First-principles data

Formula, Space group, System, Theory, Result, experiment
Sc₆As₂PSe₃, No. 12, uniaxial strain ε = +1.2% along [100], PET-OMat-S (machine-learned potential), lowest optical phonon at the zone centre (negative if imaginary) 91.31 cm⁻¹, -
EuAgSeF, No. 129, uniaxial strain ε = +1% along [110], PET-OMat-S (machine-learned potential), volume 20.1 Å³ per atom, "unstrained EuAgSeF (P4/nmm): volume 19.89 Å³/atom (293 K, diffraction)"
ZrCl₄, No. 13, hole-type charge carriers, HSE06 with spin–orbit coupling, Seebeck coefficient at 300 K (doping 1e+18 per cm³) 688 μV/K; Seebeck coefficient at 300 K (doping 1e+19 per cm³) 490 μV/K; Seebeck coefficient at 300 K (doping 1e+20 per cm³) 295 μV/K; Seebeck coefficient at 300 K (doping 1e+21 per cm³) 124 μV/K, -
MgCrB₄, No. 119, -, r2SCAN, interband ε2 (3 eV) 11; interband ε2 (5 eV) 13, -
Mg2CoPd9, P4/mmm, -, r2SCAN, calculated band gap 0.00 eV, -
CaV₃O₅, No. 11, -, r2SCAN+U, field gradient Vzz (Ca) 3.62 ×10²¹ V/m²; field gradient's asymmetry (Ca) 0.14; quadrupole coupling size (Ca) 3.57 MHz; highest NQR line (Ca) 0.763 MHz, -
2H-SnS₂, -, -, PET-OMAD-S+D3(BJ) (machine-learned potential), mean lattice thermal conductivity at 300 K 9.765 W/(m K); lattice thermal conductivity across the c axis at 300 K 13.24 W/(m K); lattice thermal conductivity along the c axis at 300 K 2.804 W/(m K); mean lattice thermal conductivity at 300 K with a single isotope of each element 10.04 W/(m K), "SnS2 (P-3m1): thermal conductivity 3.45 W/(m K) (nanostructure, 16 nm, in the basal plane, 295 K, microfabricated thermoelectric measurement platform)"
LiErSe2, R-3m, -, r2SCAN, electron Frohlich coupling 1.61; electron polaron binding 54 meV; electron polaron mass 0.61 m_e; hole Frohlich coupling 2.30; hole polaron binding 77 meV; hole polaron mass 1.5 m_e, -